Simulation summary

r2SCAN run on SrMgIn11 (C2/m) finished: 4d-projected local density of states at the Fermi level per eV per strontium atom = 0.32, 5s-projected local density of states at the Fermi level per eV per indium atom = 0.12, 5p-projected local density of states at the Fermi level per eV per indium atom = 0.29
HSE06 run on TiNi3 intermetallic (Pmmn) finished: density of electronic states g(E) within roughly 0.2 eV on either side of the Fermi level = 0.299 states/eV per atom, shear modulus (VRH average) = 81.70 GPa, Young's modulus E in the Hill approximation = 216.7 GPa, VRH Poisson's ratio = 0.326, longitudinal sound velocity vl (polycrystalline) = 6.234 km/s, vt (polycrystal) = 3.167 km/s
r2SCAN run on Hf4CoAg intermetallic (P4/mmm) finished: resistivity–mean free path product along the worst axis = 107 ×10⁻¹⁶ Ω m²
r2SCAN+rVV10 run on non-crystalline Zr0.47Al0.31Hf0.11Y0.11O1.486N0.203 (remark: a learned potential made the glass) finished: harmonic lattice specific heat CV at 500 K = 0.550 kJ/(kg K), harmonic lattice specific heat CV at 600 K = 0.571 kJ/(kg K)
r2SCAN run on Sr8AsP3Br4 (R-3m) finished: r2SCAN gap without SOC = 1.75 eV
r2SCAN+rVV10 run on Cs2PoI6 (Fm-3m) finished: ω_max = 160 cm^-1, highest longitudinal-optic mode frequency at the Brillouin zone centre = 159 cm^-1, average phonon frequency = 62 cm^-1, Debye temperature θD from the average phonon frequency = 119 K, largest gap in the phonon spectrum = 44 cm^-1, zero-point vibrational energy = 11.5 meV atom⁻¹
r2SCAN run on YIn(BO3)2 (R-3) finished: high-frequency relative permittivity = 3.30, ε_ion = 7.80, real part of the refractive index = 1.82, birefringence = 0.091, normal-incidence reflectivity from ε∞ = 0.084, αe = 11.6 Å³ per formula unit
AMSET without the carriers' screening of phonons (r2SCAN's bands fitted to HSE06's, with spin-orbit coupling) run on hexagonal antiperovskite Ba3BiN finished: fraction of hole scattering due to polar phonons in the pure crystal at 600 K = 99 %, thermoelectric power factor (PF) anisotropy ratio, best/worst axis, with hole doping optimized for the best axis (AMSET, T = 600 K) = 1.9, maximum p-type power factor along the best axis at 600 K from AMSET = 6.0 μW/(cm K²), p-type conductivity at p = 10¹⁹ cm⁻³ and 600 K (AMSET) = 48 S/cm, hole mobility at p = 10¹⁹ cm⁻³ and 600 K (AMSET) = 30 cm²/Vs
r2SCAN+U run on Ca2AgCoF8 (Cmmm) (remark: has imaginary modes) finished: most negative vibrational frequency of the lattice = -28 cm^-1
r2SCAN run on Ti2Ag3 (C2/m) finished: ⟨d⟩ from the Ag site to its 12 NNs = 2.897 angstrom
r2SCAN run on PbSn7 intermetallic (P-43m), (310)-oriented surface finished: γ_surf = 0.65 J m-2
r2SCAN run on Ti3Rh2Pt2 (C2/m) finished: abs. cross section per particle volume (small sphere in water, 400–700 nm) = 8.3 μm²/μm³, abs. cross section per particle volume (small sphere in water, 700–1350 nm) = 3.9 μm²/μm³
r2SCAN run on Ag2Au4Ga intermetallic (Cmmm) finished: interband ε2 at 3 eV = 7.5, interband ε2 at 5 eV = 4.6
r2SCAN run on zirconium tin germanide ZrSnGe2 (Imma) finished: average volume per atom = 20.9 Å³/atom
HSE06 run on calcium thulium sulfide CaTm2S4 (Pnma) (remark: 4f levels left out) finished: theoretical band gap = 2.44 eV
r2SCAN run on Au4Al3 intermetallic (I4/mmm) finished: magnetic moment = 0.00 μ_B/atom
r2SCAN run on K3Fe2Sc(SeO3)6 (P-31m) finished: modulus of rigidity (G) = 21 GPa, modulus of elasticity in tension = 55 GPa
revPBE+D3 run on tetragonal Mo5Si3 finished: formation energy = -0.55 eV per atom; vs observed: formation enthalpy = -310.6 kJ/mol (298 K, thermochemical tables)
r2SCAN run on CePd2Ga3 intermetallic (P6/mmm) finished: Drude plasma frequency = 4.29 eV, rms Fermi velocity ⟨v_F²⟩^(1/2) = 4.79 ×10⁵ m/s, product of electrical resistivity ρ and carrier mean free path λ = 14.8 ×10⁻¹⁶ Ω m², minimum plasma frequency = 4.20 eV, largest principal plasma frequency = 4.47 eV, resistivity × MFP along the best axis = 14.0 ×10⁻¹⁶ Ω m²
r2SCAN run on Ca5Ag3 intermetallic (I4/mcm), (001)-oriented surface, terminated by half a layer of Ag over 2 Ca finished: directionally averaged tensile surface stress = -0.2 N/m
r2SCAN+rVV10 run on La6Ag2Zn intermetallic (P-3m1), (10-10)-oriented surface, film 14.1 angstroms in thickness finished: E_vac − EF = 2.85 eV
HSE06 run on titanium ruthenium arsenide Ti2Ru3As2 (R3m), As-site Si, 3a site at (0, 0, 0.25) finished: (0/-) thermodynamic transition level above the valence band edge = 0.00 eV, (0/-) thermodynamic transition level below the conduction band edge = 0.89 eV
HSE06 run on Ca3Mg7Ag4 intermetallic (C2/m) finished: density of electronic states g(E) within roughly 0.4 eV on either side of the Fermi level = 0.450 states/eV per atom
r2SCAN run on calcium palladium phosphide CaPd4P3 (P4/mmm) finished: 3d-projected local density of states at the Fermi level per eV per calcium atom = 0.32, 4d-projected local density of states at the Fermi level per eV per palladium atom = 0.42, 3p-projected local density of states at the Fermi level per eV per phosphorus atom = 0.48